r2SCAN meta-GGA run on AlN₇O₂Si₅Sr (P1) finished: mean Bader basin volume V_Bader of Sr = 20.9 Å3, mean Bader basin volume V_Bader of Al = 3.6 Å3, mean Bader basin volume V_Bader of Si = 3.1 Å3, mean Bader basin volume V_Bader of O = 16.1 Å3, mean Bader basin volume V_Bader of N = 17.6 Å3
PBEsol, with the gap widened to HSE06's run on defect chalcopyrite cadmium indium selenide (I4̄) finished: ε∞ (scissor-corrected to the HSE06 gap) = 6.6, static dielectric constant with the band gap corrected to the HSE06 value = 10.0
HSE06+SOC run on InAs/Al₀.₇₅In₀.₂₅As, (001) orientation, at the in-plane lattice constant of InP finished: conduction band step from InAs to Al0.75In0.25As = 0.980 eV, valence band step from Al0.75In0.25As to InAs = 0.455 eV, calculated band gap Eg of InAs = 0.319 eV, calculated band gap Eg of Al0.75In0.25As = 1.753 eV
r²SCAN+rVV10 run on GePtTe₄ (C2/m) finished: DOS at the Fermi level = 0.35 per eV per atom
r²SCAN+rVV10 with HSE06 band edges run on P42/mnm GeO2(101) on I41/a SrMoO4(101) finished: valence band step from SrMoO₄ to GeO₂ = -0.24 eV, conduction band step from SrMoO₄ to GeO₂ = -1.68 eV
HSE06 hybrid DFT run on Fe₄O₅ (Cmcm), (001) face, Fe-terminated, with O and FeO beneath, from the bulk band edges finished: surface electron affinity (EA) = 4.29 eV
r2SCAN meta-GGA run on Cu2NiSiS4 (Fmm2) finished: Cu 3d PDOS at EF (states/eV/Cu atom) = 0.10, Ni 3d PDOS at EF (states/eV/Ni atom) = 0.86, Si 3p PDOS at EF (states/eV/Si atom) = 0.040, S 3p PDOS at EF (states/eV/S atom) = 0.087
r²SCAN+rVV10 with HSE06 band edges run on Ba₂CaWO₆(110)/InN(112̄0) finished: valence band step from InN to Ba₂CaWO₆ = -2.03 eV, conduction band step from InN to Ba₂CaWO₆ = 1.53 eV
PET-OMat-S (machine-learned potential) run on ReRh₂ (Cmcm), at 7.5 GPa finished: average volume per atom = 13.9 Å³/atom
r2SCAN meta-GGA run on MgPd₄Sc₃ (R3̄m) (remark: metallic, and in good metals electrons carry most of the heat) finished: Pugh's ratio B/G = 3.07, longitudinal acoustic velocity = 4.86 km s⁻¹, shear wave velocity = 2.31 km s⁻¹, Debye sound velocity vD = 2.60 km s⁻¹, Debye temperature θD = 299 K, κ_min = 0.79 W/m·K
r2SCAN meta-GGA run on BFe₆Ge₂ (P6̄2m) finished: Fe 3d PDOS at EF (states/eV/Fe atom) = 0.66, Ge 4s PDOS at EF (states/eV/Ge atom) = 0.028, Ge 4p PDOS at EF (states/eV/Ge atom) = 0.13, B 2p PDOS at EF (states/eV/B atom) = 0.074
r2SCAN meta-GGA run on Ag₂Au (Immm) finished: reflection dip wavelength λ_dip = 420 nm, dip reflectivity R_dip = 30 %
revPBE+D3 run on hafnium tin carbide MAX phase (P6₃/mmc) finished: elastic constant C33 = 265 GPa, elastic constant C44 = 112 GPa, elastic constant C66 = 101 GPa
r2SCAN meta-GGA run on MAX-phase CGaMn₂ finished: shear modulus of elasticity = 97 GPa, Young's modulus (Y) = 243 GPa
r²SCAN+rVV10 with HSE06 band edges run on h-boron nitride, B-site vacancy, in the growth that favours it most finished: midgap formation energy = 7.15 eV
r²SCAN+rVV10 run on C₂H₅Cl₃O (Pca2₁) finished: average volume per atom = 13.6 Å³/atom [experiment: volume = 14.84 Å³/atom (185 K, diffraction)]
r²SCAN+U run on Am₂O₇SrTi₂ (I4/mmm) finished: Am 6d orbital occupancy per atom = 1.0, occupied Am 6d band center relative to the Fermi level = -5.30 eV, Am 5f orbital occupancy per atom = 6.7, occupied Am 5f band center relative to the Fermi level = -0.39 eV, Ti 3d orbital occupancy per atom = 2.0, occupied Ti 3d band center relative to the Fermi level = -5.82 eV
Boltzmann equation in r²SCAN+U+rVV10 run on Cl₆HfMn (P3̄1c) (remark: without scattering by spins) finished: lattice thermal conductivity κl along the lowest-conductivity direction at room temperature, calculated using r²SCAN+U with a dispersion correction = 0.59 W/m·K, κL,max/κL,min (300 K, r2SCAN+U+vdW) = 2.97, orientation-averaged phonon thermal conductivity at room temperature calculated with vdW-corrected r²SCAN+U = 1.37 W/m·K
r²SCAN+rVV10 run on Ge2AsTe6 (C2/c) finished: shear modulus of elasticity = 14 GPa, Young's modulus (Y) = 37 GPa
r2SCAN meta-GGA run on CoCrRh₂ (Pmmm) finished: real part of the dielectric constant at a wavelength of 633 nm = -11, optical dielectric constant (imaginary part, 633 nm) = 28
r2SCAN meta-GGA run on Nd2TiVO6 (P21/c), (111) surface (remark: 4f levels left out) finished: E_vac − E_VBM = 3.43 eV
r2SCAN meta-GGA run on ZrTiMn (Imma) finished: DOS at the Fermi level = 0.99 per eV per atom
HSE06 hybrid DFT run on C₃Ti₂W₂ (R3m) finished: electronic DOS in a window of about ±0.4 eV centered on the Fermi energy = 0.303 states/eV per atom
r²SCAN+SOC run on PtRh₂Ru (I4̄m2), (100) face, 7.6 Å film finished: calculated bandgap = 0.00 eV